Simulation summary

r2SCAN gives Ba3Cu4Al2 in C2/m an interband ε2 (0.5 eV) of 66, an interband ε2 (0.75 eV) of 40, an interband ε2 (1 eV) of 30, an interband ε2 (1.25 eV) of 24, an interband ε2 (1.5 eV) of 18 and an interband ε2 (2 eV) of 12.
r2SCAN+rVV10 predicts that a random solid solution of Sn0.5La0.5Te in Fm-3m, #225 (remark: The cell didn't keep the structure that is given, since its atoms moved up to 2.1 Å from their sites and it was strained by 4%, so its values are those of a distorted form) has a mean lengths of the given structures bonds (Sn–Te) of 3.47 Å and a mean lengths of the given structures bonds (La–Te) of 3.27 Å.
r2SCAN predicts that Ta3HfSi2 in Fmm2, #42 has a ratio of the second-greatest to the greatest of the three principal plasma energies of 0.66, a share of sunlight that a flat surface absorbs of 45 %, a transmittance of daylight through a film 10 nm thick of 21 %, a plasmonic quality −ε1/ε2 at 633 nm of 0.00, a reflectance at 633 nm of 52 % and a contrast of the reflectance between polarisations at 633 nm of 8 points.
r2SCAN+rVV10 predicts that SnGa2LiBr5 in Cmc21, #36 has a computed least direct gap with spin-orbit coupling of 2.41 eV.
r2SCAN+rVV10 with HSE06 band edges gives the P42/nmc ZrO2(001)/Pnma CaSnO3(010) interface a valence offset (film less substrate) of -0.26 eV and a conduction offset (film less substrate) of 1.22 eV.
r2SCAN predicts that Pa2CeLi3Se6 in C2/m, #12 has a states at Fermi level with spin-orbit coupling of 0.40 per eV per atom.
r2SCAN gives CuMgLa in Pmma, #51 an electrons per atom (filled shells, La 5d) of 2.6, a band centre from the Fermi level (filled shells, La 5d) of -1.64 eV, an electrons per atom (filled shells, La 4f) of 0.1, a band centre from the Fermi level (filled shells, La 4f) of -1.22 eV, an electrons per atom (filled shells, Cu 3d) of 9.7 and a band centre from the Fermi level (filled shells, Cu 3d) of -3.21 eV.
r2SCAN predicts that V3SiC2 in P63/mmc has a bulk modulus of 237 GPa.
r2SCAN gives Ni6FeAs in P4/mmm, #123 a bulk modulus of 196 GPa.
LC-ωPBE gives SnSb2Te4 in R-3m, #166 (-1.5% strain along [1-100], no Poisson relaxation) a computed smallest direct gap of 3.403 eV.
HSE06+D3 predicts that Zn2SnSiP4 in I-4 has an energy of formation of -0.30 eV per atom.
r2SCAN predicts that RuMgF6 in R-3, #148 has an electron mass (along c) of 21 m_e.
r2SCAN+rVV10 gives SbAsSe3(012) in P21/m, #11 (terminated by Se over Se and Sb) a tensile surface stress averaged over directions of -0.5 N/m.
r2SCAN gives GaTlRb2Se6 in Cm, #8 a computed band gap of 0.00 eV.
PBEsol predicts that Ta3Hf2N4 in P-3m1, #164 has a density of states within about 0.2 eV of the Fermi level of 0.336 states/eV per atom, a shear modulus (Hill average) of 126.4 GPa, a Young's modulus (Hill average) of 332.7 GPa, an elastic constant C11 of 489.0 GPa, an elastic constant C12 of 195.8 GPa and an elastic constant C13 of 217.3 GPa.
r2SCAN+U predicts that ZnTiMoP3O12 in R3c, #161 has an electrons per atom (filled shells, Zn 3d) of 10, a band centre from the valence band top (filled shells, Zn 3d) of -6.34 eV, an electrons per atom (filled shells, Ti 3d) of 1.9, a band centre from the valence band top (filled shells, Ti 3d) of -5.63 eV, an electrons per atom (filled shells, Mo 4d) of 4.0 and a band centre from the valence band top (filled shells, Mo 4d) of -2.82 eV.
PBE predicts that CrVO4-type VInO4 has an energy of formation of -2.05 eV per atom.
HSEsol gives beta-AgI an isotropic shear modulus of 6.25 GPa, an isotropic Young's modulus of 17.6 GPa, an isotropic Poisson's ratio of 0.407, an elastic constant C11 of 40.1 GPa, an elastic constant C12 of 27.8 GPa and an elastic constant C13 of 25.6 GPa. When AgI (P63mc) is measured, the shear modulus is 4.4 GPa (β), the Young's modulus is 12 GPa (β), the Poisson's ratio is 0.4 (β), the C11 is 29.3 GPa (β, single crystal, 298 K, constant electric field), the C12 is 21.3 GPa (295 K) and the C13 is 19.6 GPa (wurtzite, 298 K).
r2SCAN predicts that V3Ni12Al in P-6m2 has an elastic constant (C11) of 378 GPa, an elastic constant (C12) of 167 GPa, an elastic constant (C13) of 134 GPa, an elastic constant (C33) of 420 GPa and an elastic constant (C44) of 85.9 GPa.
r2SCAN+U predicts that NpGaIn2Cl6 in R3, #146 has a sizes of spin moments (with spin-orbit coupling, Np) of 3.56 μB and a net spin moment (with spin-orbit coupling) of 3.88 μB per formula unit.
PBEsol+DMFT gives Mn4N in Pm-3m, #221 a largest lasting moment of a d shell in the paramagnet of 3.012 μB and a largest instantaneous moment of a d shell of 3.365 μB.
r2SCAN gives Mn5Si3 in I4/mcm, #140 a shear modulus of 71.7 GPa, a Young's modulus of 179 GPa, a Poisson ratio of 0.25, a density of 5.91 g/cm³, a hydrostatic bulk modulus of 118 GPa and a universal anisotropy index of 1.1. Experiment gives Mn5Si3 (P63/mcm) a density of 6.02 g/cm³ (X-ray).
r2SCAN predicts that Ca3CuIrO6 in C2/c (at 600 K) has a median free path (heat carriers) of 8.8 nm, a median speed (heat carriers) of 2.9 km/s and a median lifetime (heat carriers) of 2.3 ps.
PBEsol+SOC gives Rh5Au in P4/mmm (on the lattice of Rh5Ni) a density of states within about 0.2 eV of the Fermi level of 1.182 states/eV per atom.